{"compound": "Hf2TiRu", "space_group": "P4/mmm, no. 123", "system": "-1.5% (001) biaxial strain", "method": "r2SCAN meta-GGA", "lattice parameter along the a axis [Å]": 3.175, "cell length c [Å]": 7.139, "mass density [g/cm^3]": 11.67, "⟨dNN⟩ [Å]": 2.820, "shortest Hf–neighbor distance in the first coordination shell [Å]": 2.770, "distance from Hf to its farthest first-shell neighbor [Å]": 3.243}
{"compound": "CuPt-ordered Ga2PAs", "space_group": "R3m", "system": "at 0.5 GPa", "method": "r2SCAN meta-GGA", "lattice parameter along the a axis [Å]": 3.921, "cell length c [Å]": 19.21, "mass density [g/cm^3]": 4.777, "⟨dNN⟩ [Å]": 2.379, "shortest As–neighbor distance in the first coordination shell [Å]": 2.419, "distance from As to its farthest first-shell neighbor [Å]": 2.446}
{"compound": "Mn3CoFe6Ni6", "space_group": "I4mm, no. 107", "system": "[001] axis strained uniaxially by +1.5%", "method": "DFT (PBEsol)", "lattice parameter along the a axis [Å]": 4.854, "cell length c [Å]": 14.96, "mass density [g/cm^3]": 8.583, "⟨dNN⟩ [Å]": 2.425, "shortest Mn–neighbor distance in the first coordination shell [Å]": 2.427, "distance from Mn to its farthest first-shell neighbor [Å]": 2.625}
{"compound": "CdHg3Te4", "space_group": "I-42m, no. 121", "method": "r2SCAN meta-GGA", "lattice parameter along the a axis [Å]": 6.569, "cell length c [Å]": 13.14, "mass density [g/cm^3]": 7.172, "⟨dNN⟩ [Å]": 2.842, "shortest Cd–neighbor distance in the first coordination shell [Å]": 2.840, "distance from Cd to its farthest first-shell neighbor [Å]": 2.840}
{"compound": "YB4", "space_group": "P4/mbm, no. 127", "system": "vanadium-on-Y substitution, 1/8 substitution", "method": "DFT (PBEsol)", "lattice parameter along the a axis [Å]": 7.038, "cell length c [Å]": 3.976, "volume change per atom [%]": -1.067}
{"compound": "HfSTe", "space_group": "P21/m", "method": "r2SCAN+D3(BJ)", "lattice parameter along the a axis [Å]": 6.558, "lattice parameter b [Å]": 3.809, "cell length c [Å]": 6.692}
{"compound": "Li2SiO3", "space_group": "Cmc21", "method": "DFT-LDA", "lattice parameter along the a axis [Å]": 9.227, "lattice parameter b [Å]": 5.281, "cell length c [Å]": 4.603, "lab value": "a = 9.394, b = 5.404, c = 4.649 Å (298 K, diffraction, on the paper's own axes)"}
{"compound": "Y5PtTe4", "space_group": "Fmmm", "method": "r2SCAN meta-GGA", "lattice parameter along the a axis [Å]": 6.039, "lattice parameter b [Å]": 6.042, "cell length c [Å]": 31.13}
{"compound": "Mg2Cu", "space_group": "Fddd", "method": "optB88-vdW", "lattice parameter along the a axis [Å]": 5.256, "lattice parameter b [Å]": 9.023, "cell length c [Å]": 18.228, "lab value": "a = 5.284, b = 9.07, c = 18.25 Å (diffraction, on the paper's own axes)"}
{"compound": "PtNO2F6", "space_group": "Cmmm, no. 65", "system": "at 6 GPa", "method": "r2SCAN+D3(BJ)", "lattice parameter along the a axis [Å]": 6.137, "lattice parameter b [Å]": 6.633, "cell length c [Å]": 5.362, "mass density [g/cm^3]": 5.403, "⟨dNN⟩ [Å]": 1.663, "shortest O–neighbor distance in the first coordination shell [Å]": 1.129}
{"compound": "MnGaGe", "space_group": "P4/nmm, no. 129", "system": "Cu-on-Ga substitution, 1/8 substitution", "method": "DFT (PBEsol)", "lattice parameter along the a axis [Å]": 3.840, "cell length c [Å]": 5.819, "average bond length at the dopant site (9 nearest neighbors) [Å]": 2.590, "volume change per atom [%]": -0.839}
{"compound": "Ti4Co3", "space_group": "R-3, no. 148", "system": "Sc-on-Ti substitution (next to 7 Co and 7 Ti), 1/16 substitution", "method": "r2SCAN meta-GGA", "lattice parameter along the a axis [Å]": 11.37, "cell length c [Å]": 5.227, "average bond length at the dopant site (14 nearest neighbors) [Å]": 2.843, "volume change per atom [%]": 0.959}
{"compound": "MgV2ZrO6", "space_group": "R3", "system": "Ti substituting for V (site 1 of 2), 1 in 8", "method": "r2SCAN meta-GGA", "lattice parameter along the a axis [Å]": 5.181, "cell length c [Å]": 13.90, "average bond length at the dopant site (6 nearest neighbors) [Å]": 1.986, "volume change per atom [%]": 0.346}
{"compound": "ThIrSi3", "space_group": "I4mm", "system": "Ga substituting for Si (5-fold site), under -2% of biaxial strain in the (001) plane (on the ordered crystal's own axes), 6.67% Ga", "method": "DFT (PBEsol)", "lattice parameter along the a axis [Å]": 4.152, "cell length c [Å]": 9.890, "average bond length at the dopant site (5 nearest neighbors) [Å]": 2.555, "volume change per atom [%]": 0.516}
{"compound": "UNCl", "space_group": "P4/nmm", "method": "DFT (PBEsol)", "lattice parameter along the a axis [Å]": 3.815, "cell length c [Å]": 6.969, "mass density [g/cm^3]": 9.414, "⟨dNN⟩ [Å]": 2.505, "minimum interatomic distance [Å]": 2.228, "lab value": "a = 3.979, c = 6.811 Å (PbFCl type)"}
{"compound": "Ag2In2GeSe6", "space_group": "Cc, no. 9", "method": "DFT (PBE)", "lattice parameter along the a axis [Å]": 13.034, "lattice parameter b [Å]": 7.687, "cell length c [Å]": 12.952, "lattice angle β [°]": 109.40, "lab value": "a = 12.692, b = 7.492, c = 12.644 Å (on the paper's own axes)"}
{"compound": "Si5C", "space_group": "P2/m, no. 10", "method": "r2SCAN meta-GGA", "lattice parameter along the a axis [Å]": 6.275, "lattice parameter b [Å]": 3.573, "cell length c [Å]": 8.847}
{"compound": "Ge3Si6C", "space_group": "Cm", "system": "-1.5% uniaxial strain along [001]", "method": "r2SCAN meta-GGA", "lattice parameter along the a axis [Å]": 12.45, "lattice parameter b [Å]": 3.766, "cell length c [Å]": 9.083, "mass density [g/cm^3]": 3.555, "⟨dNN⟩ [Å]": 2.211, "shortest C–neighbor distance in the first coordination shell [Å]": 1.999}
{"compound": "phenakite-type Li2BeF4", "method": "LAK", "lattice parameter along the a axis [Å]": 13.225, "cell length c [Å]": 8.831, "lab value": "a = 13.19, c = 8.87 Å (H1_3 type)"}
{"compound": "K4Ta3NbO12", "space_group": "R-3m, no. 166", "system": "Ca-on-K substitution (site 1 of 2), 1/8 substitution", "method": "r2SCAN meta-GGA", "lattice parameter along the a axis [Å]": 5.647, "cell length c [Å]": 27.64, "average bond length at the dopant site (12 nearest neighbors) [Å]": 2.778, "volume change per atom [%]": 0.030}
{"compound": "S", "space_group": "I4/mmm, no. 139", "method": "r2SCAN+D3(BJ)", "lattice parameter along the a axis [Å]": 3.048, "cell length c [Å]": 9.493, "mass density [g/cm^3]": 2.414, "⟨dNN⟩ [Å]": 1.879, "lab value": "S (phase not stated): density = 2 g/cm³ (293 K, lower of two allotrope values)"}
{"compound": "AgCuIn2", "space_group": "P-6m2, no. 187", "method": "r2SCAN meta-GGA", "lattice parameter along the a axis [Å]": 3.186, "cell length c [Å]": 8.738, "mass density [g/cm^3]": 8.671, "⟨dNN⟩ [Å]": 2.798, "mean Cu–neighbor distance (6 nearest neighbors) [Å]": 2.738}
{"compound": "Mg3MoO6", "space_group": "R3", "method": "DFT (PBEsol)", "lattice parameter along the a axis [Å]": 5.131, "cell length c [Å]": 13.79}
{"compound": "Mg2LaPd2", "space_group": "I4/mmm, no. 139", "system": "Ce-on-La substitution, 1/5 substitution", "method": "DFT (PBEsol)", "lattice parameter along the a axis [Å]": 4.097, "cell length c [Å]": 12.39, "average bond length at the dopant site (8 nearest neighbors) [Å]": 3.152, "volume change per atom [%]": -0.708}
{"compound": "Ni2CuIn2", "system": "(11-20)-oriented film, approximately 8 Å thick, indexed in the unit cell of the ordered structure", "method": "DFT (PBEsol)", "lattice parameter along the a axis [Å]": 5.056, "lattice parameter b [Å]": 7.309, "⟨dNN⟩ [Å]": 2.482, "geometric thickness (center to center of the outermost atoms) [Å]": 6.967}
{"compound": "C2HgN2O2", "space_group": "Cmce, no. 64", "method": "r2SCAN+D3(BJ)", "lattice parameter along the a axis [Å]": 5.357, "lattice parameter b [Å]": 10.57, "cell length c [Å]": 7.413, "mass density [g/cm^3]": 4.502, "⟨dNN⟩ [Å]": 1.307, "lab value": "a = 5.47, b = 10.376, c = 7.7 Å (295 K, X-ray diffraction, on the paper's own axes), density = 4.42 g/cm³ (fulminate)"}
{"compound": "Cr4Al13Si4", "space_group": "I-4m2, no. 119", "system": "Sn-on-Si substitution, 1/8 substitution", "method": "DFT (PBEsol)", "lattice parameter along the a axis [Å]": 7.696, "cell length c [Å]": 10.88, "average bond length at the dopant site (4 nearest neighbors) [Å]": 2.611, "volume change per atom [%]": 1.655}
{"compound": "cristobalite-type PNO", "space_group": "I212121, no. 24", "system": "[100] axis strained uniaxially by +0.8%", "method": "r2SCAN meta-GGA", "lattice parameter along the a axis [Å]": 4.481, "lattice parameter b [Å]": 4.786, "cell length c [Å]": 7.002, "mass density [g/cm^3]": 2.697, "⟨dNN⟩ [Å]": 1.574, "shortest P–neighbor distance in the first coordination shell [Å]": 1.563}
{"compound": "cubic double perovskite Ba2ScTaO6", "method": "DFT (PBEsol)", "lattice parameter along the a axis [Å]": 8.199, "mass density [g/cm^3]": 7.189, "⟨dNN⟩ [Å]": 2.187, "lab value": "a = 8.226 Å (powder, synchrotron X-ray diffraction)"}
{"compound": "Hf3Mn2Ag", "space_group": "P4/mmm", "system": "at 15 GPa", "method": "r2SCAN meta-GGA", "lattice parameter along the a axis [Å]": 3.076, "cell length c [Å]": 9.845, "mass density [g/cm^3]": 13.43, "⟨dNN⟩ [Å]": 2.662, "shortest Hf–neighbor distance in the first coordination shell [Å]": 2.594, "distance from Hf to its farthest first-shell neighbor [Å]": 3.076}
{"compound": "K2Li2ThS4", "space_group": "C2/m, no. 12", "method": "r2SCAN meta-GGA", "lattice parameter along the a axis [Å]": 14.98, "lattice parameter b [Å]": 4.152, "cell length c [Å]": 7.534}
{"compound": "Sr2Si5N8", "space_group": "Pmn21, no. 31", "method": "HSE06+D3", "lattice parameter along the a axis [Å]": 5.654, "lattice parameter b [Å]": 6.759, "cell length c [Å]": 9.259}